Computed values

Q: What does DFT (PBEsol) give for AuPd2CuSn2 (P3m1) (remark: without LO-TO splitting)?
A: The highest optical phonon frequency at Γ is 179 cm-1.

Task: estimate the r2SCANh result for InAl7N8 (Cm).
Answer: computed band gap including spin-orbit coupling 4.54 eV, volumetric mass density 3.95 g cm⁻³ and formation energy ΔEcp relative to the most competing phases 46 meV atom⁻¹

Task: estimate the r2SCAN+rVV10 result for carbon in an interstitial position in WZ indium phosphide.
Answer: interstitial carbon binding energy -4.47 eV, relaxation volume of one C interstitial 15.3 Å^3 and change in total magnetization of the cell upon insertion of one C atom 2 Bohr magnetons

Q: What does r2SCAN meta-GGA give for MnIrGe (P-62m)?
A: The density of states at the Fermi level is 0.26 per eV per atom.

Task: estimate the r2SCAN+rVV10 result for LiAl(CO3)2·10H2O (P-1).
Answer: bulk modulus B 27 GPa

Q: What does r2SCAN meta-GGA give for KPuP2S7 (P21/c)?
A: The elastic shear modulus is 11.7 GPa, the tensile modulus is 30.1 GPa, the ν is 0.28, the volumetric mass density is 3.45 g cm⁻³, the inverse volume compressibility is 22.3 GPa and the universal elastic anisotropy (AU) is 1.0.

Task: estimate the r2SCAN meta-GGA result for Ti4Mn2Ga5 (P2/m).
Answer: V/N 15.6 Å³/atom

Task: estimate the GAM result for orthorhombic strontium zirconate (Pnma).
Answer: mean high-frequency relative permittivity 4.524 and static refractive index n(0) averaged over directions 2.127

Q: What does HSE06 hybrid DFT give for wurtzite cadmium telluride?
A: The computed band-gap energy is 1.55 eV.
When CdTe (P63mc) is measured, the band gap is 1.47 eV (film, UV-Vis absorption).

Task: estimate the r2SCAN+rVV10, against HSE06's band edges result for interstitial selenium in InAsSe3 (Cmc21).
Answer: donor transition level below the conduction band minimum 0.89 eV and distance of the deepest charge transition level from the closer band edge 0.33 eV

Task: estimate the r2SCAN meta-GGA result for PbB2Se4 (I422).
Answer: computed band-gap energy 2.19 eV

Task: estimate the r2SCAN meta-GGA result for Pb3TiO6 (Cmc21).
Answer: largest electronic linear electro-optic coefficient r^el 4.17 pm/V

Task: estimate the r2SCAN meta-GGA result for Mn2Pd8Zn (C2/m).
Answer: Mn-3d N(EF) per eV per Mn atom 0.12, Pd-4d N(EF) per eV per Pd atom 0.51 and Zn-3d N(EF) per eV per Zn atom 0.005

Task: estimate the AM05 result for Cu2InAlS2Se2 (P1).
Answer: me* 0.13 mₑ

Q: What does HSE06+BSE give for NaHSeO4 (I-4)?
A: The binding energy Eb of the lowest-energy direct exciton is 1.277 eV and the n_BSE(589 nm) is 1.911.

Task: estimate the BEEF-vdW result for Sc2HfTe4 (Cmmm).
Answer: density of states N(E) averaged over approximately EF ± 0.2 eV 0.647 states/eV per atom

Q: What does HSE06 hybrid DFT give for LaAsTe (Pnma)?
A: The computed band-gap energy is 0.44 eV.

Q: What does r2SCAN meta-GGA give for the 119Sn Mössbauer spectrum of KCrSnS4 (Pm)?
A: The Sn Mössbauer shift δ (w.r.t. CaSnO3 or SnO2) is 1.16 mm/s, the tin quadrupole splitting Δ is 0.14 mm/s, the main component Vzz of the EFG tensor at Sn is -1.59 ×10²¹ V/m² and the ηQ(Sn) is 0.67.

Task: estimate the r2SCAN meta-GGA result for NbMnFeGa (F-43m).
Answer: E_form -0.14 eV/atom

Task: estimate the r2SCAN meta-GGA result for HfSi2O6 (C2/c).
Answer: electron DOS mass mde 12 mₑ, electron effective density of states (Nc) at 300 K 9.8e+20 per cm³, spacing of the two lowest CBs 0.00 eV, mh* 3.6 mₑ, density-of-states mass md* for holes 6.9 mₑ and 300 K effective density of valence-band states NV 4.6e+20 per cm³

Task: estimate the r2SCAN+rVV10 with HSE06 band edges result for interstitial H in CsNb4Br11 (Pmma).
Answer: zero-phonon energy for electron capture at a centre of charge +1 0.92 eV, reorganization energy for electron capture by the q = +1 defect 0.15 eV, luminescence band maximum for radiative capture of an electron by the defect with charge +1 0.77 eV and emission FWHM at 300 K for electron capture in charge state +1 0.23 eV

Q: What does r2SCAN+rVV10 give for F-43m GaP(110) on C2/m Al2O3(100)?
A: The W_sep is 0.328 J/m², the d_min (film–substrate) is 2.94 angstrom and the interface dipole barrier is -0.358 eV.

Q: What does r2SCAN+SOC give for Ti6MoCo (I4/mmm)?
A: The orbital moment per Co atom (M ∥ c) is 0.042 Bohr magnetons.

Q: What does r2SCAN+rVV10 shifted to the HSE06 gap give for TlTmTe2 (R-3m) (remark: 4f levels left out)?
A: The computed absorption onset energy minus bandgap is 1.62 eV, the direct absorption onset at α = 10 μm⁻¹ is 3.08 eV, the α at 589 nm (direct transitions only) is 0.00 per μm and the ideal solar cell efficiency for a 0.5 μm thick absorber with direct absorption only is 3.3 %.

Task: estimate the r2SCAN meta-GGA result for La2Rh (Cmcm).
Answer: average QTAIM atomic volume of La 27.8 Å^3 and average QTAIM atomic volume of Rh 32.0 Å^3

Q: What does r2SCAN+SOC give for FePS (P21/c) (remark: The undoped crystal's own electrons and holes change the coefficient by 10 μV/K or more up to 10¹⁹ per cm³ at 600 K and up to 10²⁰ at 900 K, and the second set's often at heavier doping and lower temperature too. Those values, of which some even have their sign reversed, hang on the gap, and on giving electrons and holes the same relaxation time. r2SCAN usually makes a gap too narrow)?
A: The Seebeck coefficient α (undoped, direction of maximum σ, T = 600 K) is -258 uV/K, the Seebeck coefficient α (undoped, direction of maximum σ, T = 900 K) is -203 uV/K, the intrinsic Seebeck coefficient along the second most conductive axis at 600 K is 318 uV/K, the intrinsic Seebeck coefficient along the second most conductive axis at 900 K is 193 uV/K, the intrinsic thermopower along the third most conductive direction at 600 K is -177 uV/K and the intrinsic thermopower along the third most conductive direction at 900 K is -197 uV/K.

Task: estimate the r2SCAN+rVV10 shifted to the HSE06 gap result for Cs2RuCl4F2 (I4/mmm).
Answer: ordinary refractive index at 589 nm 1.85 and c-axis refractive index at 589 nm 1.71

Q: What does r2SCAN meta-GGA give for Na4OI2 (I4/mmm)?
A: The E_form is -1.46 eV/atom.

Task: estimate the MS2 result for Ir substituting for Al in PdAl (P213) (1 in 16) (remark: doubtful: it includes the strain energy of another functional's geometry).
Answer: substitutional energy 2.92 eV

Task: estimate the PET-MAD-S 1.6 (machine-learned potential) result for NbMoRhAl (P4mm) (remark: without LO-TO splitting).
Answer: highest optical phonon frequency at Γ 320 cm-1

Q: What does DFT-LDA give for In4Ga4Se7Te (P3m1) (remark: doubtful: it includes the strain energy of another functional's geometry)?
A: The E_form is -0.46 eV/atom.

Q: What does HSE06 hybrid DFT give for p-type transport in PrPdP (P63/mmc)?
A: The thermopower at 600 K for a doping level of 1e+18 cm⁻³ is -15 uV/K, the thermopower at 600 K for a doping level of 1e+19 cm⁻³ is -15 uV/K, the thermopower at 600 K for a doping level of 1e+20 cm⁻³ is -14 uV/K and the thermopower at 600 K for a doping level of 1e+21 cm⁻³ is -4 uV/K.